Computed values

Ca5 Pd2 Pt1 in #140 | r2SCAN | states at the Fermi level: 0.54 per eV per atom
Ga1 Rh1 Ta1 in #187 | r2SCAN | field gradient Vzz (Ta): -20.0 ×10²¹ V/m² | field gradient's asymmetry (Ta): 0.00 | quadrupole coupling size (Ta): 1536 MHz | highest NQR line (Ta): 329 MHz | field gradient Vzz (Rh): 3.98 ×10²¹ V/m² | field gradient's asymmetry (Rh): 0.00
B1 Nb5 Si3 in #193, (10-10) face, Si-terminated, with Nb beneath | r2SCAN | outer atoms move out from slab middle (Si): -0.02 Å
Ca1 Cr1 Fe1 La1 O6 in #7 | HSE06 | electronic permittivity: 5.71 | refractive index: 2.39 | birefringence: 0.097 | reflectance below the gap: 0.168 | electronic polarisability: 16.6 Å³ per formula unit
SiH in P-3m1 | r2SCAN+rVV10 | net moment: 0.00 μB/atom
Si2SO3 in C2 | r2SCAN+D3(BJ)-ATM | highest zone-centre vibration of the computed cell: 1070 cm⁻¹ | energy of mixing from SiS2 and SiO2 in the I-42d structure: 59.51 meV/atom
Ac1 P1 S1 in #62 | r2SCAN+rVV10 | nearest neighbours (P–P): 2.24 Å | nearest neighbours (Ac–S): 2.98 Å
Cu1 Pd1 Y1 in #187 | r2SCAN | wavelength (dip in reflectance): 630 nm | reflectance (dip in reflectance): 44 %
K2PdS2 in Immm, (100) surface, 9.0 Å film | optB88-vdW | work function: 2.96 eV
Fe2 O5 Te1 in #2 | r2SCAN+U | largest atomic moment: 3.90 μB | magnetisation: 0.00 T | lead of parallel spins over the best other order: -42 meV per magnetic atom
Cd1 Mg1 S4 Zn2 in #121 | r2SCAN | vibrational free energy (50 K): 39 meV/atom | vibrational free energy (100 K): 35 meV/atom | vibrational free energy (200 K): 19 meV/atom | vibrational free energy (298 K): -8 meV/atom | vibrational free energy (600 K): -130 meV/atom | vibrational free energy (1000 K): -351 meV/atom
La2 Ni9 Sc1 in #166 | r2SCAN | mean Bader charge (La): 1.13 e | mean Bader charge (Sc): 1.65 e | mean Bader charge (Ni): -0.43 e
N2 Ra1 in #15 | PBEsol | volume: 19.4 Å³/atom
Nb2 O6 Pb1 in #12, +1.5% equibiaxial strain in (001) | r2SCAN | volume: 15.1 Å³/atom; vs experimental value: unstrained Nb2 O6 Pb1 (R3m): volume 13.62 Å³/atom (diffraction)
BaSeF in C2/m, (111) surface | r2SCAN (remark: perhaps lowered by a distortion) | surface energy: 0.26 J/m2
Ag3 Ga1 Mg1 Zn1 in #11, (100) face, slab thickness = 14.8 Å | PET-OMAD-S (machine-learned potential) | surface energy: 0.97 J/m2